InNbOF₄ (space group P2₁/c, monoclinic)
functional: r2SCAN+rVV10
volume: 16 Å³/atom

ScTcRu₂ (space group Fm3̄m, cubic)
functional: r²SCAN
volume: 15 Å³/atom

BaSb₂O₆ (space group P3̄1m, trigonal)
functional: r²SCAN
volume: 16 Å³/atom
observed: volume = 15.59 Å³/atom (294 K, diffraction)

LaAgTi₂O₆ (space group P4/mmm, tetragonal)
functional: HSE06
volume: 12 Å³/atom

rock-salt ZnTe
functional: LDA
volume: 22 Å³/atom
observed: ZnTe (F-43m): volume = 28.22 Å³/atom (diffraction)

Tl2HgHfTe4 (space group I-42m)
functional: r²SCAN
volume: 34 Å³/atom

LaY3S4 (space group Pm-3m)
functional: PET-OMAD-S (machine-learned potential)
volume: 21 Å³/atom

BaSi4 (space group I4/mmm)
functional: PBEsol
volume: 21 Å³/atom

LaH2Se2Cl (space group P21/m)
functional: r²SCAN
volume: 22 Å³/atom

CeFe2B5C (space group Imm2)
functional: PBE
volume: 9 Å³/atom

RbSb₂O₃I (space group R3m, rhombohedral)
functional: r2SCAN+rVV10
volume: 25 Å³/atom

Cu (space group Fm-3m), +1.5% biaxial strain in the (001) plane
functional: PBEsol
volume: 11 Å³/atom
observed: unstrained Cu (Fm-3m): volume = 11.50 Å³/atom (diffraction)